Simulation summary

Within r2SCAN with HSE06 band edges, Al replacing Zn (Al(Zn)) in Mg₃O₄Zn (P4̄3m, cubic) (in the growth that favours it most) (remark: further charges may be stable) is found to have a formation energy with Fermi level in mid gap of -0.78 eV.
yttrium oxide fluoride (Fddd, orthorhombic) was studied in GW (G0W0 from r2SCAN), where its calculated least direct gap equals 7.81 eV, its quasiparticle weight at valence top equals 0.79, its quasiparticle weight at conduction bottom equals 0.86, its calculated band gap with spin-orbit coupling equals 7.66 eV and its calculated least direct gap with spin-orbit coupling equals 7.80 eV. Experimentally, YOF (R-3m) has a band gap of 7.2 eV (powder).
HfSi₄TiZr₄ (P4/m, tetragonal) was studied in r²SCAN, where its bulk modulus equals 141 GPa.
Within r²SCAN, In2O3 (R-3) is found to have a static dielectric constant of 11.3.
Aem2 Bi2TeO5(100) on I4/mmm BaO2(001) was studied in r2SCAN+rVV10, where its work of separation equals 0.631 J/m², its shortest distance across equals 2.60 Å and its interface dipole equals 0.203 eV.
Ba₄PSb₃Zn₂ (Cm, monoclinic) was studied in r²SCAN (remark: without LO-TO splitting), where its highest zone-center phonon frequency equals 239 cm-1.
silver indium disulfide (P3m1, trigonal) was studied in OFR2, where its calculated band gap equals 0.00 eV. As measured, AgInS2 (tetragonal chalcopyrite-type) has a band gap of 1.87 eV.
strontium gallium tantalate (Fm3̄m, cubic) was studied in r²SCAN, where its volume equals 12.3 Å³/atom. In experiments on Sr2GaTaO6 (I4/m), the volume is 12.27 Å³/atom (298 K, diffraction).
Within r²SCAN, AlCr (Fd3̄m, cubic) is found to have a distance to the next valence band of its spin of 0.00 eV.
AlMnPdRu (F4̄3m, cubic) was studied in r2SCAN + spin-orbit coupling, where its orbital moments (spins along [1 −1 1], Ru) equals 0.028 μB, its orbital moments (spins along [1 −1 1], Pd) equals 0.005 μB, its orbital moments (spins along [110], Ru) equals 0.011 μB and its orbital moments (spins along [110], Pd) equals 0.006 μB.
Ca7CuPt2O12 (C2) (at 300 K) was studied in r²SCAN, where its lattice thermal conductivity equals 2.9 W/(m K), its isotopically pure lattice thermal conductivity equals 2.9 W/(m K), its lattice thermal conductivity in 100 nm grains equals 2.4 W/(m K), its lattice thermal diffusivity equals 1.1 mm²/s, its isochoric heat capacity equals 2.67 MJ/(m³ K) and its heat capacity weighted anharmonic linewidth percent of frequency equals 2.6.
Within r²SCAN, PtSrZn₄ (P6̄m2, hexagonal) is found to have an elastic constant (C11) of 102 GPa, an elastic constant (C12) of 61.0 GPa, an elastic constant (C13) of 66.2 GPa, an elastic constant (C33) of 154 GPa and an elastic constant (C44) of 33.9 GPa.
Within r²SCAN, S₆Y₅ (C2/m, monoclinic) is found to have an electrons per atom (filled shells, Y 4d) of 2.0, an electrons per atom (filled shells, S 3p) of 4.7 and a band centre from the Fermi level (filled shells, S 3p) of -4.85 eV.
Antisite O on the S sublattice (O(S)) in O₅S₂Sm₂Ti₂ (I4/mmm, tetragonal) was studied in r2SCAN with HSE06 band edges, where its unpaired electrons (charge +1) equals 1 and its unpaired electrons (charge 0) equals 0.00.
La2Pt3GaGe4 (P-4m2) was studied in r²SCAN, where its calculated band gap with spin-orbit coupling equals 0.00 eV.
Within r²SCAN, Ni₂RhS₄ (P1̄, triclinic) is found to have a plasma frequency of 1.57 eV, a rms Fermi velocity of 2.22 ×10⁵ m/s, a resistivity times mean free path of 49.7 ×10⁻¹⁶ Ω m², a lowest plasma frequency of 1.02 eV, a highest plasma frequency of 2.12 eV and a resistivity times mean free path along best axis of 30.1 ×10⁻¹⁶ Ω m².
Within PET-OMAD-S (machine-learned potential), AlAsIn₃Sb₃ (P3m1, trigonal) is found to have an elastic constant C44 of 19.13 GPa, a Poisson's ratio (Hill average) of 0.296, a Vickers hardness (empirical estimate) of 3.268 GPa, a longitudinal speed of sound in a polycrystal of 3.740 km/s, a transverse speed of sound in a polycrystal of 2.013 km/s and an elastic Debye temperature of 211.8 K.
PdSi₂SrZn (I4̄m2, tetragonal) was studied in r²SCAN (remark: metallic, and in good metals electrons carry most of the heat), where its bulk over shear modulus equals 1.72, its longitudinal sound speed equals 5.37 km/s, its transverse sound speed equals 3.07 km/s, its mean sound speed equals 3.41 km/s, its Debye temperature equals 384 K and its minimum lattice thermal conductivity equals 0.92 W/(m K).
Within SevenNet-0 (machine-learned potential), CCsO₃ (R3̄c, rhombohedral) is found to have a lowest optical phonon at the zone centre (negative if imaginary) of 36.28 cm⁻¹.
Within r2SCAN+D3(BJ)-ATM, NbPtRhZn (F222, orthorhombic) is found to have a volume of 14.8 Å³/atom.
Within r²SCAN, Cu₂Ni₇ (P3̄1m, trigonal) is found to have a net magnetic moment of 0.50 μB/atom.
Co4Pt (Immm) was studied in PBEsol, where its formation energy equals -0.01 eV/atom.
Within PBEsol, Al₄AsGa₄PSb₆ (Cm, monoclinic) (at 6 GPa) is found to have a volume of 24.8 Å³/atom.
Within G0W0 from r2SCAN, elpasolite caesium silver antimony chloride (on the r2SCAN+rVV10 structure) is found to have a calculated band gap of 2.72 eV.